Simulation summary

BiAlO₃ [#99]; r²SCAN; NLO coefficient d_powder 4.48 pm/V; largest nonlinear optical coefficient d with fundamental and second harmonic polarised in the same direction 5.65 pm/V; Miller coefficient 0.059 pm/V
AuCuIn₂O₄ [#187], P = 4 GPa; PET-OMat-S (machine-learned potential) (remark: without LO-TO splitting); highest Γ-point phonon frequency 688 cm⁻¹
ScMnNiPt [#216]; r²SCAN; density of states N(E) averaged over approximately EF ± 0.2 eV 0.637 states/eV per atom; average band velocity magnitude at EF 5.081 10⁵ m/s; near-EF spin polarization -24.24 %; highest spin moment of any atom 4.185 Bohr magnetons
Ti2MoSn [P4/mmm], (001) surface, ending in half a plane of Sn over Ti; r²SCAN; work function φ 4.8 eV
Mn₃AuN [#221]; r²SCAN; EFG Vzz (Mn) -4.40 ×10²¹ V/m²; EFG asymmetry (Mn) 0.00; Mn quadrupolar coupling magnitude 35.1 MHz; maximum manganese nuclear quadrupole resonance (NQR) frequency 10.5 MHz; EFG Vzz (Au) 0.00 ×10²¹ V/m²; EFG Vzz (N) 0.00 ×10²¹ V/m²
bct elemental silicon [#139], +0.75% uniaxial deformation along [001]; r²SCAN; atomic volume 21 Å³/atom; vs experiment: unstrained Si (Fd-3m): volume 20.02 Å³/atom (diffraction)
(1 0 0) Sr₂SnS₄ surface [#40], a half layer of Sr termination above S; r2SCAN+rVV10; outward shift δz of outer Sr atoms with respect to mid-slab -0.37 Å
sodium hexachloroniobate(V) [#14], neutral V_Cl center, Wyckoff 4e, x = 0.11, y = 0.75, z = 0.0, chlorine-rich growth conditions; r2SCAN+rVV10; E_form 2.4 eV
LaYIr [C2/m]; r²SCAN; n(La 5d) per atom summed over filled states 2.3; La 5d-band center vs. EF (occupied states) -1.92 eV; n(La 4f) per atom summed over filled states 0.2; La 4f-band center vs. EF (occupied states) -2.31 eV; n(Y 4d) per atom summed over filled states 2.1; Y 4d-band center vs. EF (occupied states) -2.14 eV
KNiInCl6 [P312]; r2SCAN+U+rVV10; atomic volume 27 Å³/atom
AlB2-type YB2 [P6/mmm]; GGA-PBE; atomic volume 12 Å³/atom; vs experiment: volume 12.12 Å³/atom (diffraction)
La₂Pd₅Pt [#55]; r²SCAN; real dielectric function ε1(633 nm) 24; dielectric loss factor ε″ at 633 nm wavelength 18
LaCo₂SbN [#63]; r²SCAN; first-neighbor distance r(Co–N) 1.83 Å; first-neighbor distance r(Co–Sb) 2.55 Å; first-neighbor distance r(La–N) 2.69 Å
Al₃BC [#194]; r2SCAN with spin–orbit coupling; valence-band spin splitting 0.00 meV; valence-band spin-splitting coefficient α 0.00 eV Å; conduction-band spin splitting 0.00 meV; SOC-induced spin-splitting parameter α (conduction band) 0.00 eV Å
K2BaTa2O7 [I4/mmm], on the lattice of K2SrTa2O7; r2SCAN+D3(BJ) (remark: without LO-TO splitting); highest Γ-point phonon frequency 834 cm⁻¹
ZrO2 [P42/nmc], Cu on Zr's site; r2SCAN with HSE06 band edges; unpaired electron number in the q = +3 state 2; unpaired electron number in the q = +2 state 1; unpaired electron number in the q = +1 state 0.00; unpaired electron number in the q = -2 state 1; unpaired electron number in the q = -3 state 0.00